formula	space group	system	functional	mean atomic volume [A^3/atom]	observed
Al6Am4O12Te	I-43m	-	r2SCAN	17.8	-
Mn5Si2	P41212	-	r2SCAN	12.8	volume = 12.35 Å³/atom (diffraction)
CdSc3O	Pm-3m	-	MACE-MPA-0 (machine-learned potential)	17.3	-
Au3AgIn3Sb2	I-4m2	-	PBEsol	23.5	-
ScKF4	P4/mmm	-	PBEsol	13.3	ScKF4 (C2/m): volume = 16.71 Å³/atom (293 K, diffraction)
InGaSe2	P3m1	at 1.5 GPa	r2SCAN+D4	25.8	-
B1 NbC	-	-	PBEsol	11.0	volume = 11.16 Å³/atom (diffraction)
MgZr3N4	Pm-3m	-	r2SCAN	11.7	-
K6Au2SeS3	R3	-	PET-OMAD-S (machine-learned potential)	31.6	-
F	R-3m	under 6 GPa	BLYP+D3	11.3	-
SrZrPd2	P4/mmm	-	AM05	21.5	-
ScCu4Zn4	I4/mmm	-	r2SCAN	13.7	-
Cu16InGa15Te16S16	P1	-	HSEsol	22.3	-
Ti6Be23	Fm-3m	-	r2SCAN	9.8	-
RhPSe	P213	-	PET-MAD-S 1.6 (machine-learned potential)	16.5	-
Si2S5	P2/c	-	r2SCAN+rVV10	24.5	-
LaFBr2	P63/mmc	-	rev-vdW-DF2	26.8	-
KNa4GaO4	Pbca	-	r2SCAN	14.4	-
CdMgZn3O5	P1	+2.4% uniaxial strain along [010]	PET-OMAD-S (machine-learned potential)	12.6	-
MnTiSnO6	P42nm	-	r2SCAN+U	10.6	-
Cd2Zn3SSe4	R3m	-3% (11-20) biaxial strain	r2SCAN	23.6	-
SrPt2Al9	I41/amd	-	r2SCAN	17.3	-
Cd5STe4	Imm2	-	SCAN+rVV10	32.3	-
Mg2Ga2Se2S3	P-3m1	-	r2SCAN+rVV10	21.3	-
YMgRh2Si2	P-3m1	-	r2SCAN	16.8	-
BaO	P4/nmm	-	r2SCAN	20.5	-
NaMg2AlS4	I-42m	-	WC	22.6	-
CrNb3Se8	R3m	-	r2SCAN+rVV10	22.0	-
CH4N2O	P4/nmm	-	SevenNet-0+D3(BJ) (machine-learned potential)	9.1	-
Ag7Cu	P4/mmm	-2% (110) biaxial strain	GFN1-xTB (tight binding)	18.1	-
Ba2MgIn3	Cm	under 1 GPa	HSE12s+SOC	32.2	-
LaS2	Pnma	-	r2SCAN	23.3	volume = 22.93 Å³/atom (diffraction)